Formation energy, by material and method

Nd3S4 (I-43d). Calculations give -2.337 eV/atom with DFT-r2SCAN and -2.377 eV/atom with r²SCAN+rVV10. In the lab it is -388 kcal/mol, or -2.4 eV/atom (formation enthalpy, 298 K).

C14 ZrAl2 (P63/mmc). Calculations give -0.607 eV/atom with DFT-r2SCAN, -0.54 eV/atom with DFT-PBE and -0.549 eV/atom with DFT (LDA). In the lab it is -147 kJ/mol, or -0.5079 eV/atom (formation enthalpy, 298.15 K, value recommended from a review of earlier thermodynamic measurements), -162 kJ/mol, or -0.5597 eV/atom (formation enthalpy, Knudsen effusion) and -40.8 kcal/mol, or -0.59 eV/atom (formation enthalpy, 298 K).

phase III Na2SO4. Calculations give -1.907 eV/atom with DFT-PBEsol, -1.877 eV/atom with DFT-HSE06 and -1.791 eV/atom with DFT-PBE. Experiment gives -330.9 kcal/mol, or -2.0499 eV/atom (formation enthalpy, III, 298 K).

rock-salt CoO (Fm-3m). Calculations give -0.609 eV/atom with DFT-PBE, -0.802 eV/atom with DFT (LDA) and -1.073 eV/atom with DFT-r2SCAN. In the lab it is -239.3 kJ/mol, or -1.24 eV/atom (formation enthalpy, cubic, 298 K).

USb2 (P4/nmm). Calculations give -0.764 eV/atom with DFT-HSE06, -0.2 eV/atom with DFT-PBEsol and -0.515 eV/atom with DFT-r2SCAN. Experiment gives -176 kJ/mol, or -0.608 eV/atom (formation enthalpy, 298 K) and -173.6 kJ/mol, or -0.5997 eV/atom (formation enthalpy, 298.15 K, direct reaction calorimetry).

D024 ZrPt3. Calculations give -1.047 eV/atom with DFT-PBE, -1.119 eV/atom with DFT-r2SCAN and -1.068 eV/atom with DFT-PBEsol. In the lab it is -552 kJ/mol, or -1.43 eV/atom (formation enthalpy, 298 K).

NaReO4 (I41/a). Calculations give -1.792 eV/atom with DFT-HSE06, -1.863 eV/atom with DFT-PBE and -1.785 eV/atom with DFT-PBEsol. Experiment gives -1042 kJ/mol, or -1.8 eV/atom (formation enthalpy, 298.15 K), -249.4 kcal/mol, or -1.803 eV/atom (formation enthalpy, 298 K) and -1057.1 kJ/mol, or -1.826 eV/atom (formation enthalpy, 298 K).

gibbsite (Al(OH)3). Calculations give -1.9 eV/atom with the RPA on formation and cohesion (on r²SCAN's orbitals) and -1.915 eV/atom with r²SCAN+rVV10. In the lab it is -308.8 kcal/mol, or -1.913 eV/atom (formation enthalpy, γ, gibbsite, 298 K) and -2576.5 kJ/mol for Al2O3(H2O)3, or -1.9074 eV/atom (formation enthalpy, bayerite, 298 K).

ErBr3 (R-3). Calculations give -1.896 eV/atom with optB86b-vdW and -1.888 eV/atom with vdW-DF3-opt2. In the lab it is -205 kcal/mol, or -2.22 eV/atom (formation enthalpy, 298 K), -836 kJ/mol, or -2.17 eV/atom (formation enthalpy), -838.9 kJ/mol, or -2.174 eV/atom (formation enthalpy, 298 K) and -835.9 kJ/mol, or -2.166 eV/atom (formation enthalpy, powder, 298.15 K, solution calorimetry in HCl).

Cs2UO4 (I4/mmm). Calculations give -2.662 eV/atom with DFT-PBEsol, -2.367 eV/atom with GAM and -2.866 eV/atom with r²SCAN+D3(BJ)-ATM. Experiment gives -461 kcal/mol, or -2.856 eV/atom (formation enthalpy, 298 K).

MgAl2H8 (P-3m1). Calculations give -0.137 eV/atom with DFT (LDA), -0.078 eV/atom with DFT-r2SCAN and -0.057 eV/atom with SevenNet-0+D3(BJ) (machine-learned potential). Experiment gives -70.6 kJ/mol, or -0.0665 eV per atom (formation enthalpy, at 298.15 K) and -70.6 kJ/mol, or -0.06652 eV/atom (formation enthalpy, powder, 298.15 K, calorimetry).

CsCl-type MnHg (Pm-3m). Calculations give 0.279 eV/atom with DFT-PBE, 0.311 eV/atom with PET-OMat-S (machine-learned potential) and 0.041 eV/atom with DFT-r2SCAN. In the lab it is -1 kcal/mol, or -0.0217 eV/atom (formation enthalpy).